PBEsol+DMFT gives C11b Ti2Pd a Sommerfeld constant of 5.148 mJ/(mol K²). r2SCAN+U, quasi-harmonic to first order, at constant pressure, with the electrons' part, if any gives monoclinic Ca3Mo2O7 (calcium molybdenum oxide) (Cc) a r2SCAN+U isobaric heat capacity at 300 K of 241 J/(mol K). r2SCAN gives cubic cesium magnesium hexacyanoferrate(II) (Cs2MgFe(CN)6) (Fm-3m) a constant-volume heat capacity (Cv, 50 K) of 85 J/(mol K), a constant-volume heat capacity (Cv, 100 K) of 146 J/(mol K), a constant-volume heat capacity (Cv, 200 K) of 234 J/(mol K), a constant-volume heat capacity (Cv, 298 K) of 283 J/(mol K), a constant-volume heat capacity (Cv, 600 K) of 338 J/(mol K) and a constant-volume heat capacity (Cv, 1000 K) of 365 J/(mol K). r2SCAN+rVV10 predicts that α-mercuric sulfide (HgS) has a static bulk modulus B0 of 25 GPa, a modulus of hydrostatic compression at a temperature of 0 K of 24 GPa, a modulus of hydrostatic compression at a temperature of 300 K of 22 GPa, a heat capacity at constant pressure (T = 300 K) of 47.2 J/(mol K) and a specific heat capacity at 300 K of 0.203 J g⁻¹ K⁻¹. When it is measured, the bulk modulus is 19.4 GPa (powder, high-pressure X-ray diffraction to 20 GPa) and the heat capacity is 48.4 J/(mol K) (red, 298 K). r2SCAN+rVV10 predicts that amorphous Zn50Ge26Si24 oxide (remark: a learned potential made the glass) has a phonon entropy at 300 K of 2.32 k_B per atom and a zero-point energy per atom of 77.5 meV atom⁻¹. r2SCAN predicts that tetragonal CaNiAlSi2 (calcium nickel aluminum silicide) (I-4m2) has an E_hull of 29 meV atom⁻¹, an E_coh of 4.46 eV/atom, a total DOS at the Fermi energy of 0.24 per eV per atom, an unrenormalized Sommerfeld coefficient γ0 of 2.90 mJ/(mol K²) and a theoretical density of 3.68 g/cc. r2SCAN+rVV10 gives SrCa3Cu4 (P3m1) an E_hull of 13 meV atom⁻¹, an E_coh of 3.20 eV/atom, a total DOS at the Fermi energy of 0.46 per eV per atom, an unrenormalized Sommerfeld coefficient γ0 of 8.64 mJ/(mol K²) and a theoretical density of 3.52 g/cc. r2SCAN predicts that AgAl with antimony occupying 3 out of 10 aluminum sites (remark: it fails the test of stability) has an excess volume relative to the pure elements of -2.07 %, an energy of formation ΔEf of 0.0858 eV/atom and an E(compound) − E(competing phases) of 0.18 eV/atom. r2SCAN gives monoclinic Ca2RhIrO6 (calcium rhodium iridium oxide) (C2/m) an E_hull of 5 meV atom⁻¹, an E_coh of 5.30 eV/atom, a total DOS at the Fermi energy of 0.23 per eV per atom, an unrenormalized Sommerfeld coefficient γ0 of 5.5 mJ/(mol K²), a theoretical density of 6.98 g/cc and an E_form (SOC) of -1.929 eV/atom. r2SCAN predicts that CuGaRhO4 (Imma) has an E_hull of 35 meV atom⁻¹, an E_coh of 4.62 eV/atom, a total DOS at the Fermi energy of 0.37 per eV per atom, an unrenormalized Sommerfeld coefficient γ0 of 6.16 mJ/(mol K²) and a theoretical density of 6.70 g/cc. PBEsol+DMFT predicts that tetragonal intermetallic CuCo4 (I4/m) has a Sommerfeld constant of 66.85 mJ/(mol K²). PBEsol+DMFT predicts that V2PtSi2 (P4/mbm) has a Sommerfeld constant of 11.190 mJ/(mol K²). PBEsol+DMFT predicts that monoclinic intermetallic PdNi3 (C2/m) has a Sommerfeld constant of 97.24 mJ/(mol K²). r2SCAN predicts that orthorhombic Sr2CaSi2 (strontium calcium silicide) (Immm) has an E_hull of 94 meV atom⁻¹, an E_coh of 3.46 eV/atom, a total DOS at the Fermi energy of 0.13 per eV per atom, an unrenormalized Sommerfeld coefficient γ0 of 1.50 mJ/(mol K²) and a theoretical density of 3.07 g/cc. r2SCAN predicts that orthorhombic Ba3Pd4Si4 (barium palladium silicide) (Immm) has an E_hull of 107 meV atom⁻¹, an E_coh of 4.43 eV/atom, a total DOS at the Fermi energy of 0.53 per eV per atom, an unrenormalized Sommerfeld coefficient γ0 of 13.9 mJ/(mol K²) and a theoretical density of 6.28 g/cc. PBEsol+DMFT gives orthorhombic TaVGe (tantalum vanadium germanide) (Imma) a Sommerfeld constant of 6.423 mJ/(mol K²).